Simulation summary

[r²SCAN+rVV10] C15H11Cl2NO2 in P-1: energy above hull = 260 meV/atom, cohesive energy = 5.14 eV/atom, density = 1.57 g/cm³
[r²SCAN with HSE06 band edges] chalcopyrite BeGeN₂, lithium at the beryllium position (remark: further charges may be stable): transition level above valence band (0/-1) = 0.81 eV, transition level below conduction band (0/-1) = 3.65 eV
[r²SCAN+rVV10] Pm-3m LuMg(100) on P4mm BaTiO3(100): shortest distance across = 2.13 Å, interface dipole = -1.03 eV
[r²SCAN+U] RbCaUI6 in P-31c: energy above hull = 16 meV/atom, density = 4.13 g/cm³
[r²SCAN+SOC] Ca₂Ag₃AsO₆ in #12, hole transport: Seebeck coefficient at 300 K (doping 1e+18 per cm³) = 599 μV/K, Seebeck coefficient at 300 K (doping 1e+19 per cm³) = 401 μV/K, Seebeck coefficient at 300 K (doping 1e+20 per cm³) = 213 μV/K, Seebeck coefficient at 300 K (doping 1e+21 per cm³) = 92 μV/K
[r²SCAN+SOC] YCu₃S₃ in #148: r2SCAN gap with the coupling = 1.50 eV [expt.: YCu3S3 (trigonal, P-3): band gap 1.78 eV (conductivity)]
[r²SCAN+U] C-type CrP₃O₉: net magnetic moment = 0.2 μB per atom
[HSE06+D3(BJ)] N in C2/c, at 2 GPa: calculated smallest direct gap = 9.355 eV [expt.: N2 (Pa-3): optical gap 8.5 eV (film, 6 K, VUV absorption)]
[PET-OMat-S (machine-learned potential)] BeHgZn₂S₄ in #121: shear modulus (Hill average) = 33.83 GPa, Young's modulus (Hill average) = 87.21 GPa, elastic constant C11 = 100.9 GPa, elastic constant C12 = 56.31 GPa, elastic constant C13 = 53.80 GPa, elastic constant C33 = 91.64 GPa
[r²SCAN+rVV10] NF3 in P213: density = 2.04 g/cm³, energy above competing phases = 10 meV/atom, cohesive energy = 2.39 eV/atom
[DFT-r2SCAN] Nb5GaSi2 in I4/mcm: colour CIELAB (L*) = 76, colour CIELAB (a*) = 1, colour CIELAB (b*) = 1, colour CIELAB (C*) = 1
[r²SCAN+U] Ba2HfVO6 in I4/mmm: rms displacement along one axis at 0 K (Ba) = 0.034 Å, rms displacement along one axis at 0 K (Hf) = 0.027 Å, rms displacement along one axis at 0 K (V) = 0.037 Å, rms displacement along one axis at 0 K (O) = 0.057 Å
[DFT-r2SCAN] RaHg5 in P6/mmm: unscreened plasma energy of free electrons = 4.59 eV, least unscreened plasma energy over polarisations = 3.62 eV, lowest plasmon = 6.52 eV, plasmonic quality −ε1/ε2 at 633 nm = 0.07, sunlight absorbed by an opaque piece = 38 %, daylight through a 10 nm film = 34 %
[r²SCAN+rVV10] (NH₄)₂ReCl₆ in #225: formation energy = -0.8 eV per atom [expt.: formation enthalpy -1056 kJ/mol]
[r²SCAN+rVV10] BaSr3As3 in P213: electrons per atom (filled shells, Ba 5p) = 6.0, band centre from the Fermi level (filled shells, Ba 5p) = -12.71 eV, electrons per atom (filled shells, As 4s) = 1.8, band centre from the Fermi level (filled shells, As 4s) = -8.98 eV, electrons per atom (filled shells, As 4p) = 4.8, band centre from the Fermi level (filled shells, As 4p) = -0.89 eV
[HSEsol] Mg₂HgZnSe₄ (100) surface in #121, 14.8 Å thick film: surface electron affinity = 4.0 eV
[r²SCAN+rVV10] stibnite Sb₂S₃ in #62: bulk modulus = 29 GPa [expt.: bulk modulus 27.2 GPa (300 K, synchrotron powder XRD)]
[DFT-HSE06] Mo4O11 in Pc: calculated band gap = 0.7 eV
[r²SCAN+rVV10] SiB₁₂.₈₃₃C₂N₀.₈₃₃ glass (mass density 1.938 g cm⁻³) (remark: a learned potential made the glass; this method failed its lab check; its conductivities tend to be low): Allen-Feldman thermal conductivity at 300 K = 1.13 W/(m K), thermal diffusivity at 300 K = 0.536 mm²/s
[PET-OMat-S (machine-learned potential)] PdAuSn₆ in #148: shear modulus (Hill average) = 15.60 GPa, Young's modulus (Hill average) = 42.90 GPa, Poisson's ratio (Hill average) = 0.375, longitudinal speed of sound in a polycrystal = 3.072 km/s, transverse speed of sound in a polycrystal = 1.373 km/s, elastic Debye temperature = 156.7 K
[DFT-r2SCAN] LiSrP in #187, (112̄0) in-plane biaxial strain of -2.4%: lowest optical phonon at the zone centre (negative if imaginary) = 149.6 cm⁻¹
[Boltzmann equation in r²SCAN+rVV10] orthorhombic GeSe: share of the lattice thermal conductivity that is tunnelling between modes at 300 K by the Boltzmann equation in r2SCAN = 2.75 %, ratio of the best direction's lattice thermal conductivity to the worst's at 300 K by the Boltzmann equation in r2SCAN = 6.43, lattice thermal conductivity in r2SCAN with dispersion forces at 300 K in the worst direction = 1.40 W/(m K), mean width of the phonons, as a share of their frequency, in r2SCAN with dispersion forces at 300 K = 1.0 %, mean lattice thermal conductivity at 300 K by the Boltzmann equation in r2SCAN = 4.68 W/(m K) [expt.: thermal conductivity 1.57 W/(m K) (polycrystal, 94% dense, 300 K, laser flash)]
[r²SCAN with HSE06 band edges] chalcopyrite CdSiAs2 in I-42d, Si on As's site: unpaired electrons (charge 0) = 1, unpaired electrons (charge -1) = 0.00
[DFT-r2SCAN] BaLa2Si6 in P6/mmm: absorption of a small sphere in water (400 to 700 nm) = 21 μm²/μm³, absorption of a small sphere in water (700 to 1350 nm) = 4.7 μm²/μm³